Computed values

Q: What does r2SCAN+rVV10 give for Ra4RhI4 (No. 12)?
A: The unscreened plasma frequency is 1.51 eV, the rms Fermi velocity ⟨v_F²⟩^(1/2) is 3.92 ×10⁵ m/s, the figure of merit ρ_0λ is 84.8 ×10⁻¹⁶ Ω m², the smallest principal plasma frequency is 0.19 eV, the plasma frequency along the direction where it is highest is 2.59 eV and the ρλ product along the best axis is 28.9 ×10⁻¹⁶ Ω m².

Task: estimate the r2SCAN+D4 result for a neutral aluminum antisite on the silver site in AgCu2Al2 (No. 127) (40 atoms per supercell, pure elements as reference).
Answer: formation energy 0.5 eV

Q: What does r2SCAN meta-GGA give for a neutral vacancy on the aluminum sublattice in TaNiAl (No. 216)?
A: The M_tot(with vacancy) − M_tot(pristine) is 2.21 μB.

Task: estimate the r2SCAN meta-GGA result for Ca2LaGa4 (Immm).
Answer: net magnetization 0.0 Bohr magnetons per atom

Task: estimate the r2SCAN meta-GGA result for Sr3GeO5 (No. 108).
Answer: electric field gradient V_zz at Ge -3.40 ×10²¹ V/m², (V_xx − V_yy)/V_zz at the Ge site 0.02, magnitude of the Ge quadrupole coupling constant 16.1 MHz and highest-frequency Ge NQR line 2.68 MHz

Task: estimate the r2SCAN+rVV10 with HSE06 band edges result for a vacancy on the silicon sublattice in Cu2HgSiTe3S (No. 8).
Answer: free-to-bound emission linewidth at 300 K (hole capture in charge state +1) 0.21 eV

Q: What does HSE06 hybrid DFT give for the Ta 4f7/2 core level of TaON (C2/m)?
A: The VBM-referenced binding energy (BE) is 22.91 eV.

Task: estimate the SCAN result for WCrNi (Imma).
Answer: D(E) averaged from about 0.4 eV below to about 0.4 eV above E_F 1.059 states/eV per atom

Q: What does HSE06+BSE give for IF3 (Cmc21)?
A: The binding energy of the first direct exciton is 1.758 eV.

Task: estimate the r2SCAN meta-GGA result for Nb12Pt3In (No. 47).
Answer: ε_2 at 3 eV excluding the intraband (Drude) term 17 and ε_2 at 5 eV excluding the intraband (Drude) term 11

Q: What does PBEsol+SOC give for GdMn2Si2 (I4/mmm)?
A: The net magnetization is 2.1 Bohr magnetons per atom.
Experimentally, it has a saturation moment per atom of 0.9 μB (tetragonal ThCr2Si2-type, 5 K, vibrating sample magnetometry).

Task: estimate the r2SCAN with HSE06 band edges result for substitutional lithium on the beryllium site in La3BeAlS7 (No. 173).
Answer: zero-phonon line for electron capture in charge state 0 2.44 eV, Franck-Condon shift d_FC for capture of an electron by a center of charge 0 0.74 eV, avg. phonon energy (e⁻ capture at q = 0) 29 meV, lower limit of the Huang-Rhys parameter for electron capture at q = 0 25.6, configuration-coordinate crossing-point barrier for electron capture by the 0 charge state 0.98 eV and PL band maximum ħω_max for radiative capture of a CBM electron in charge state 0 1.71 eV

Task: estimate the r2SCAN meta-GGA result for Li6MgHf4Ir4Sn5 (No. 82).
Answer: density ρ 10.65 g/cc, decomposition energy ΔE_d (compound minus competing phases) 136 meV/atom and energy of cohesion 4.66 eV atom⁻¹

Task: estimate the HSE06 hybrid DFT result for interstitial oxygen in Na2HgO2 (No. 139).
Answer: (+1/0) charge transition level above the VBM 0.04 eV, (+1/0) charge transition level below the CBM 2.92 eV, (0/-1) charge transition level above the VBM 1.69 eV, (0/-1) charge transition level below the CBM 1.27 eV, (-1/-2) charge transition level above the VBM 2.33 eV and (-1/-2) charge transition level below the CBM 0.62 eV

Q: What does r2SCAN meta-GGA give for a neutral Cu vacancy in Sc3Hf2Pt2Cu3Sn5 (C2)?
A: The M_tot(with vacancy) − M_tot(pristine) is 0.00 μB.

Q: What does Boltzmann equation in r2SCAN+rVV10 give for MgBeSe2 (No. 122) (temperature: 300)?
A: The average lattice thermal conductivity at 300 K (r2SCAN+rVV10) is 18.5 W/(m·K), the smallest eigenvalue of the κ_L tensor at 300 K (r2SCAN-BTE) is 16.98 W/(m·K), the ratio of κ_L in the most conductive direction to that in the least conductive at 300 K (Boltzmann transport, r²SCAN) is 1.14, the average frequency-normalised phonon linewidth at 300 K (Boltzmann transport, r2SCAN) is 0.59 % and the Wigner coherence term as a fraction of the total lattice thermal conductivity at 300 K (r2SCAN, Boltzmann transport) is 0.80 %.